Simulation summary

* monoclinic potassium promethium dysprosium sulfide K3Pm2DyS6 (C2/m, monoclinic): r2SCAN+rVV10 shifted to the HSE06 gap (remark: 4f levels left out) direct optical absorption onset E_onset at 1 μm⁻¹ 3.72 eV, calculated blueshift of the absorption onset from the bandgap 0.56 eV, direct optical absorption onset E_onset at 10 μm⁻¹ 3.82 eV, linear absorption coefficient (direct transitions, 589 nm) 0.00 per μm, ideal PCE at 0.5 μm absorber thickness (direct transitions only) 0.5 %
* Ti2CAs (R3m): SevenNet-0 (machine-learned potential) GH 56.44 GPa, Young's modulus (Voigt–Reuss–Hill average) 151.0 GPa, total energy with respect to the P63/mmc structure 11.74 meV/atom, Hill-averaged Poisson ratio 0.338, polycrystalline longitudinal sound velocity 6.406 km s⁻¹, speed of sound (shear waves, polycrystal) 3.171 km s⁻¹
* Mn5Ge3 (I4/mcm): DFT-r2SCAN max. atomic-sphere spin moment ms 3.52 μB, relative energy of the lowest-lying non-altermagnetic spin structure (lowest altermagnet taken as zero) -41 meV per magnetic atom [lab value: Mn5Ge3 (P63/mcm): ordered moment = 3.32 μB (for Mn, roughly, the larger of two Mn sites, at 5 K, by neutron diffraction, on a powder)]
* monoclinic rubidium europium chromium oxide RbEuCr2O8 (C2/m, monoclinic): DFT-r2SCAN local magnetic moment on Eu 5.94 μB
* tetragonal barium cobalt bromide BaCoBr4 (I4_1/amd, tetragonal): r2SCAN+U+rVV10 mean Bader atomic volume of barium 27.1 Å³, mean Bader atomic volume of cobalt 14.1 Å³, mean Bader atomic volume of bromine 41.6 Å³
* orthorhombic manganese rhodium arsenide MnRhAs2 (Pmn2_1, orthorhombic): DFT-r2SCAN local magnetic moment on Mn 3.55 μB
* monoclinic MgCdGe2As2P2 (C2, monoclinic): r2SCAN+rVV10 G 33 GPa, E 85 GPa
* hexagonal tungsten niobium sulfide WNb2S6 (P-6m2, hexagonal): r2SCAN+D3(BJ) formation enthalpy -1.15 eV atom⁻¹
* orthorhombic Ba2BN2H (Pnma, orthorhombic): DFT-r2SCAN average Ba Bader charge 1.49 e, average B Bader charge 2.06 e, average N Bader charge -2.15 e, average H Bader charge -0.73 e
* monoclinic bismuth magnesium platinum oxide Bi2MgPtO6 (P2_1/c, monoclinic): DFT-r2SCAN strongest IR peak position 366 cm^-1, band strength A of the most intense IR absorption 1072 km/mol, summed IR intensity ΣI_IR 8291 km/mol, highest polar LO phonon frequency 628 cm^-1
* melt-quenched amorphous Se68As24Te8: r2SCAN+rVV10 (remark: a learned potential made the glass; its conductivities tend to be high) κ_min (Cahill-Pohl, 300 K) 0.25 W/(m K), Cahill-Pohl lower limit to the thermal conductivity at high T 0.25 W/(m K), P-wave velocity VP 2.12 km s⁻¹, transverse sound velocity vt 1.14 km s⁻¹
* triclinic Ag20Ge10OS20 (P-1, triclinic): DFT-HSE06 calculated band gap with SOC 1.42 eV, ρ_calc 5.09 g cm⁻³, E_hull (compound itself excluded from the hull) 14 meV/atom